Computed values

compound	space group	case	method	result	observed
Ni2LiO4	Imma	temperature: 300, mass of: Li, mass: 23.0	Boltzmann equation in r²SCAN+U, with Li's mass set to 23	mean phonon Γ/ω at 300 K (r2SCAN+U BTE, atomic mass of one species altered) 0.92 %; off-diagonal fraction of the phonon thermal conductivity at 300 K in an r2SCAN+U BTE calculation with the mass of one atomic species changed 1.61 %; relative contribution of four-phonon processes to the scattering of heat-carrying modes at 300 K, from the r²SCAN+U Boltzmann transport equation with the atomic mass of one element modified 3.3 %; κ-weighted median phonon MFP at 300 K with mass substitution on one element (Boltzmann transport, r2SCAN with Hubbard U) 88.0 nm	-
Bi8Pd4Ca3	Pbam	-	r²SCAN+rVV10	C11 80.3 GPa; C12 43.3 GPa; C13 37.4 GPa; C22 91.7 GPa; C23 49.8 GPa; C33 93.2 GPa	-
LaP2	P21/c	-	HSE06	calculated band gap Eg 0.26 eV	-
GaTlZnSe2Te2	C2	-	HSE03	calculated minimum vertical band gap 0.885 eV; directional harmonic mean hole mass ⟨1/mh*⟩⁻¹ 0.210 m₀	-
MgBa2Ge2O7	P-42_1m	-	r2SCAN	static dielectric constant 8.5	static permittivity = 7.76 (polycrystal, microwave dielectric measurement)
Ni2Zr3Sc	Pmc2_1	-	r2SCAN	real relative permittivity (n² − k²) at 633 nm -1.1; imaginary permittivity ε″ at 633 nm 22	-
In2CaP2	R-3m	-	HSE06+D3	net spin moment 0.00 Bohr magnetons per atom	-
CaY2O4	Cmcm	-	r2SCAN	effective mass of electrons 0.81 m₀	-
Pt4VMnTa2	Cmmm	-	PBEsol	formation energy referenced to the I4/mmm phases of TaMnPt2 and TaVPt2 11.35 meV atom⁻¹; ν_VRH 0.281; polycrystalline longitudinal elastic wave velocity vl 4.993 km s⁻¹; speed of sound (shear waves, polycrystal) 2.755 km s⁻¹; Debye temperature from elastic constants 372.6 K	-
SnCdPb2Te4	Cccm	+1.6% uniaxial deformation along [100]	PBEsol	calculated band gap Eg 0.00 eV	-
HfSi3CGe3	Pmm2	-	MACE-MPA-0 (machine-learned potential)	min. optical phonon freq. at Γ (imag. as negative) 49.63 cm^-1	-
CaNa2P4O12	P4/nbm	at a temperature of 300 K	r2SCAN	intragrain lattice thermal conductivity along c for a grain size of 100 nm 2.4 W/m-K	-
PtTa2	I4/mmm	-	the learned potential PET-MAD, at its own relaxed structure and not DFT's	volume V after geometry optimisation with a machine-learned force field 17.09 Å³ per atom; formation energy from a machine learning potential at its own optimized geometries -0.412 eV atom⁻¹; formation energy with respect to competing phases, with relaxations and energies from the same ML interatomic potential 88 meV atom⁻¹	-
RuHf8Te6	Pmmn	-	r2SCAN	density of states at the Fermi level with spin-orbit coupling 0.46 per eV per atom	-
In6Rh4Y	I-42m	-	r2SCAN	Bader volume averaged over Y sites 17.6 Å³; Bader volume averaged over Rh sites 21.3 Å³; Bader volume averaged over In sites 21.9 Å³	-
LuYN2	P-3m1	(0001) in-plane biaxial strain of -1.2%	WC	E_strained − E_unstrained 5.107 meV atom⁻¹; mean in-plane stress (negative in compression) -5.068 GPa	-